First-principles data

Experiment gives Sn (Fd-3m) a heat capacity of 25.9 J/(mol K) (grey, 298 K) and a standard entropy of 10.55 cal/(mol K) (α (grey tin)). GGA-PBEsol predicts that diamond cubic Sn has a heat capacity at 300 K under constant pressure of 24.23 J/(mol K) and an entropy (298.15 K) of 44.19 J/(mol K).
PBEsol, quasi-harmonic to first order, at constant pressure, with the electrons' part, if any predicts that Hf4Al3 (P6/mmm) has a molar heat capacity C<sub>p</sub> at 300 K using the PBEsol functional of 165.9 J/(mol K).
PBEsol, quasi-harmonic to first order, at constant pressure, with the electrons' part, if any gives La<sub>2</sub>Yb<sub>2</sub>Sb<sub>3</sub> (I2<sub>1</sub>3, cubic) a molar heat capacity C<sub>p</sub> at 300 K using the PBEsol functional of 179.9 J/(mol K).
a learned potential, harmonic, at constant volume, on a structure that the potential relaxed and DFT didn't predicts that SrPtSb (I4<sub>1</sub>md, tetragonal) has a constant-volume heat capacity C<sub>V</sub> at 298 K (MLIP, harmonic approximation) of 72.6 J/(mol K).
r2SCAN, harmonic predicts that Rh<sub>4</sub>SnB<sub>2</sub> (I4/mcm, tetragonal) (element: Sn) has an ω<sub>upper</sub>/ω<sub>lower</sub> of the lowest phonon gap (r2SCAN, 1 if none) of 1.39, a r2SCAN ZPE of 48.2 meV/atom, a DFT (r2SCAN) vibrational entropy at T = 298 K of 188.3 J/(mol K), a mean vibration frequency of tin atoms with the r²SCAN meta-GGA of 166 1/cm, an average force constant of the Sn atoms from the r2SCAN meta-GGA of 223 N/m and an RMS displacement of Sn along one axis at 0 K (r2SCAN) of 0.033 Å.
GGA-PBEsol gives ordered In<sub>0.25</sub>Ga<sub>0.75</sub>Sb (P-4m2, tetragonal) a min. optical phonon freq. at Γ (imag. as negative) of 36.64 1/cm, an average linear thermal expansion coefficient at 300 K of 6.419 ×10⁻⁶ K⁻¹, a Grüneisen γ(300 K) of 0.712, a heat capacity at 300 K under constant pressure of 48.04 J/(mol K) and an entropy (298.15 K) of 80.50 J/(mol K).
PET-MAD, harmonic (on a structure that the potential relaxed and DFT didn't) predicts that Na<sub>2</sub>Ag<sub>2</sub>BaSe<sub>3</sub> (P-4m2, tetragonal) (element: Ba) has an edge ratio ν<sub>high</sub>/ν<sub>low</sub> of the lowest-lying vibrational band gap predicted by an ML potential (1 for a gapless spectrum) of 1.3, a MLIP zero-point energy E<sub>ZPE</sub> of 21.9 meV/atom, a MLIP vibrational entropy S<sub>vib</sub> at 298 K of 349.6 J/(mol K), a constant-volume heat capacity C<sub>V</sub> at 298 K (MLIP, harmonic approximation) of 192.8 J/(mol K), a MLIP-predicted mean barium phonon frequency of 58 1/cm and a 1D u<sub>rms</sub> (Ba, 298 K, ML potential) of 0.155 Å.
PBEsol+DMFT at 600 K predicts that SrLaNiO<sub>4</sub> (I4mm, tetragonal) (double counting: following, kelvin: 600) has a relative DMFT spectral weight of the magnetic ions at the poorer gap edge (taken as 0 for no gap or a gap set by a wide band) of 0.0 % and an electronic heat capacity coefficient by DMFT of 7.7 mJ/(mol K²).
PET-OMAD-S (machine-learned potential) predicts that VZn<sub>3</sub> (Pm-3m, cubic) (at 8 GPa) has a min. optical phonon freq. at Γ (imag. as negative) of 175.8 1/cm, an average linear thermal expansion coefficient at 300 K of 11.64 ×10⁻⁶ K⁻¹, a Grüneisen γ(300 K) of 1.952, a heat capacity at 300 K under constant pressure of 94.00 J/(mol K) and an entropy (298.15 K) of 114.64 J/(mol K).
PET-OMAD-S (machine-learned potential) predicts that ordered Sc<sub>0.5</sub>Ga<sub>0.5</sub>N (R-3m, rhombohedral) has an entropy (298.15 K) of 35.86 J/(mol K).
GGA-PBEsol predicts that Zr<sub>2</sub>TiC<sub>3</sub> (I4/mmm, tetragonal) has a min. optical phonon freq. at Γ (imag. as negative) of 185.0 1/cm, an average linear thermal expansion coefficient at 300 K of 6.043 ×10⁻⁶ K⁻¹, a Grüneisen γ(300 K) of 1.664, a heat capacity at 300 K under constant pressure of 112.80 J/(mol K) and an entropy (298.15 K) of 96.90 J/(mol K).
As measured, Li2O (Fm-3m) at ambient pressure has a linear thermal expansion coefficient of 33.6 10⁻⁶/K (300 to 1280 K, mean linear coefficient), a heat capacity of 54.1 J/(mol K) (298 K) and a standard entropy of 37.57 J/(mol K) (298 K). GGA-PBEsol gives Li<sub>2</sub>O (Fm-3m, cubic) (at 5 GPa) a min. optical phonon freq. at Γ (imag. as negative) of 496.3 1/cm, an average linear thermal expansion coefficient at 300 K of 14.74 ×10⁻⁶ K⁻¹, a Grüneisen γ(300 K) of 1.266, a heat capacity at 300 K under constant pressure of 50.67 J/(mol K) and an entropy (298.15 K) of 32.88 J/(mol K).
In the lab, AgReO4 (I41/a) shows a standard entropy of 36.6 cal/(mol K) (298 K). a learned potential, harmonic, on a structure that the potential relaxed and DFT didn't gives AgReO<sub>4</sub> (Pnma, orthorhombic) an edge ratio ν<sub>high</sub>/ν<sub>low</sub> of the lowest-lying vibrational band gap predicted by an ML potential (1 for a gapless spectrum) of 1.6, a MLIP zero-point energy E<sub>ZPE</sub> of 63.9 meV/atom and a MLIP vibrational entropy S<sub>vib</sub> at 298 K of 177.6 J/(mol K).
a learned potential, quasi-harmonic to first order, at constant pressure, on a structure that the potential relaxed and DFT didn't predicts that PPd2SiTb (I4mm, No. 107) has a molar heat capacity C<sub>p</sub> at 300 K using a machine-learning force field of 117.5 J/(mol K).
As measured, BP (cubic, F-43m) has a standard entropy of 6.4 cal/(mol K) (298 K). DFT-LDA gives wurtzite BP (P63mc) an entropy (298.15 K) of 19.720 J/(mol K).
Experimentally, CuAlO2 (R-3m) at ambient pressure has a standard entropy of 67 J/(mol K) (298 K). GGA-PBEsol gives 3R-CuAlO<sub>2</sub> (at 6 GPa) an entropy (298.15 K) of 62.60 J/(mol K).